Calculated properties

SrMg3SnN4 in Cm by TASK -> calculated TASK lowest direct band gap minus fundamental band gap 0.03 eV
Bi16TiSn15O56 in P-1 by HSE06 -> calculated band-gap energy 3.8 eV
Mg2PbSiSb4 in I-4 by r2SCAN -> crystal density 4.816 g/cm³, mean NN distance 2.688 Å, lattice parameter along the a axis 6.491 Å, lattice parameter c 12.62 Å, average nearest-neighbor distance at the 4-coordinate Sb site 2.790 Å
trigonal Y2PdGa6 in P-3m1 by r2SCAN -> partial DOS of Y 4d states at E_F per eV and Y atom 0.64, partial DOS of Pd 4d states at E_F per eV and Pd atom 0.30, partial DOS of Ga 4s states at E_F per eV and Ga atom 0.042, partial DOS of Ga 4p states at E_F per eV and Ga atom 0.24
monoclinic Ga2Se3, -2% strain applied along the [001] axis by r2SCAN -> calculated minimum direct band gap 1.603 eV; vs experiment: unstrained Ga2Se3 (β, Cc): band gap = 1.98 eV (300 K, electrical)
tetragonal Mg3PdGa12 in P4/mmm by r2SCAN -> ΔE_f -0.1 eV per atom
orthorhombic LiMg(SO4)F in Imma by r2SCAN+U -> crystal density 2.82 g/cm³
BN in F-43m, -1% biaxial strain in the (111) plane by r2SCAN -> mean atomic volume 6 Å³/atom; vs experiment: unstrained BN (F-43m): volume = 5.91 Å³/atom (diffraction)
triclinic Na4CrO4 in P-1 by HSE06 -> calculated band-gap energy 3.2 eV
Pt5In in Cmmm by r2SCAN (remark: metallic, and in good metals electrons carry most of the heat) -> bulk-to-shear modulus ratio 3.95, P-wave velocity V_P 4.06 km/s, S-wave velocity V_S 1.77 km/s, average sound speed v_avg 2.00 km/s, Debye temperature 236 K, minimum lattice thermal conductivity κ_min 0.67 W m⁻¹ K⁻¹
Sr2Fe2Si2C in C2/m by r2SCAN+DMFT at 600 K with a fixed double counting -> DMFT magnetic-ion character of the band-edge states (lesser of the two edge values, 0 if there is no gap or a broad band defines it) 0.00 %, average long-lived magnetic moment of the Fe atoms from DMFT 0.15 μB
monoclinic Ba3Hg4Ge2 in C2/m by PET-MAD-S 1.6 (machine-learned potential) -> bulk modulus B_0 36 GPa
tetragonal HoCu2Ge2 in I4/mmm by r2SCAN -> ΔE_f -0.5 eV per atom
hexagonal YAgAl in P-62m, in the YCuAl lattice by r2SCAN -> mean density of states in a window of roughly ±0.2 eV centred on E_F 0.408 states/eV per atom
Im-3m Mo(111)/F-43m ZnS(111)B, lattice match 3 by r2SCAN+rVV10 -> shortest film–substrate distance 2.54 Å, interface dipole barrier -1.49 eV
cubic Ba2GaTaO6 in Fm-3m by PBEsol -> softest optical mode frequency at q = 0 (negative if unstable) 125.8 cm^-1